DFT results

| Compound | Space group | Case | observed | Theory | Volume [Å³/atom] |
|---|---|---|---|---|---|
| GaAl2PAs2 | Imm2 | - | - | DFT-r2SCAN | 22 |
| C7BrF4N | Pna21 | at 2 GPa | C7BrF4N (Pna21) at ambient pressure: volume = 14.34 Å³/atom (180 K, diffraction) | PET-OMAD-S+D3(BJ) (machine-learned potential) | 12 |
| InAlRuO6 | P-31c, No. 163 | - | - | DFT-r2SCAN | 11 |
| Y3Ni2Rh7 | R-3m, No. 166 | - | - | DFT-r2SCAN | 16 |
| Pt5Cu6Ag | Cmmm | - | - | DFT-r2SCAN | 14 |
| LaNiGa3 | I4mm | - | - | DFT-PBEsol | 18 |
| LiSbO3 (lithium metaantimonate) | R3c, No. 161 | - | LiSbO3 (Pnna): volume = 10.78 Å³/atom (diffraction) | DFT-r2SCAN | 10 |
| MgHfZr2N4 | P63/mmc | - | - | DFT-r2SCAN | 12 |
| C2CuN2Se2 | C2/m, No. 12 | external pressure of 1 GPa | - | r2SCAN+D3(BJ) | 17 |
| Ge3As4 | P-43m, No. 215 | - | - | DFT-r2SCAN | 23 |
| RbTlCu2Br4 | I222, No. 23 | - | - | r2SCAN+rVV10 | 30 |
| MgGaAlSiN4 | I-4 | - | - | DFT-r2SCAN | 11 |
| LaInN2 | I-42d, No. 122 | - | - | DFT-r2SCAN | 19 |
| BaSc2Bi2 | I4/mmm, No. 139 | - | - | r2SCAN+rVV10 | 32 |
| LaNiGaN | P4/nmm, No. 129 | - | - | DFT-r2SCAN | 16 |
| Rb2PdPt2S4 | Fmmm | - | - | r2SCAN+rVV10 | 24 |